Compound & Space group & Case & Functional & Result & experimental value \\
\hline
C12H16OSe2 & P-1, no. 2 & - & r2SCAN+rVV10 & distance to the next valence band 0.16 eV & - \\
PtSSe & - & 2D sheet & hybrid DFT (HSE06) & electron affinity 4.29 eV & - \\
intermetallic TaNb & Pm-3m, no. 221 & - & DFT (r2SCAN) & unscreened plasma energy of free electrons 8.97 eV; lowest plasmon 11.27 eV; plasmonic quality −ε1/ε2 at 633 nm 0.29; sunlight absorbed by an opaque piece 32 %; daylight through a 10 nm film 34 %; mean interband ε2 from 800 to 2500 nm 6.9 & - \\
intermetallic HfPdAl2 & P4/mmm, no. 123 & - & DFT (r2SCAN) & colour CIELAB (L*) 78; colour CIELAB (a*) 1; colour CIELAB (b*) 4; colour CIELAB (C*) 4 & - \\
Ta2GaC MAX phase & P63/mmc, no. 194 & -1% biaxial strain parallel to (0001) & DFT-PBEsol & volume 13.9 Å³/atom & - \\
barium zinc nitride Ba2ZnN2 & I4/mmm, no. 139 & native N interstitial (N_i), at the chemical potential limit most favorable to the defect & r2SCAN with HSE06 band edges & formation energy with Fermi level at valence band top (charge +1) 1.55 eV; formation energy with Fermi level at valence band top (charge 0) 2.03 eV; formation energy with Fermi level at valence band top (charge -1) 2.80 eV & - \\
rubidium thallium uranium chloride RbTl2UCl6 & R3, no. 146 & - & r2SCAN+U shifted to the HSE06 gap & refractive index at long wavelengths 1.77; electronic permittivity 3.12; refractive index at 589 nm 1.82; birefringence at long wavelengths 0.015; birefringence at 589 nm 0.016; Abbe number 17 & - \\
MgSb2Se4 & Cmc21, no. 36 & - & r2SCAN+rVV10 & mean Bader basin volume (Mg) 6.1 Å³; mean Bader basin volume (Sb) 24.5 Å³; mean Bader basin volume (Se) 33.3 Å³ & - \\
WCo4Rh4 & Cm & +1% biaxial strain in the (100) plane & DFT (r2SCAN) & net magnetic moment 0.93 μB/atom & - \\
yttrium oxide YO2 & Immm, no. 71 & fixed LaO2 cell & hybrid DFT (HSE06) & theoretical smallest direct gap 4.673 eV & - \\
La3CBr5 & P-1, no. 2 & - & r2SCAN+rVV10 & energy above hull 13 meV/atom; cohesive energy 4.98 eV/atom; density 4.81 g/cm³ & - \\
La4In3 & R-3 & - & DFT-PBEsol & bulk modulus 50 GPa & - \\
titanium vanadium antimonide TiVSb & I4/mmm, no. 139 & - & DFT (r2SCAN) & reflectance (450 nm) 40 %; reflectance (550 nm) 48 %; reflectance (633 nm) 51 %; reflectance (650 nm) 52 % & - \\
manganese vanadium oxide Mn2V2O7 & C2/c, no. 15 & - & DFT (r2SCAN) & volume 13.6 Å³/atom & Mn2V2O7 (C2/m): volume 12.85 Å³/atom (diffraction) \\
hexagonal K2SiF6 & P63mc & - & DFT (r2SCAN) & rms displacement along one axis at 298 K (K) 0.136 Å; rms displacement along one axis at 298 K (Si) 0.108 Å; rms displacement along one axis at 298 K (F) 0.142 Å & - \\
C10H12O4S & P21, no. 4 & - & r2SCAN+rVV10 & hole mass (along b) 1.7 m_e; hole mass (at 2° from a) 23 m_e & - \\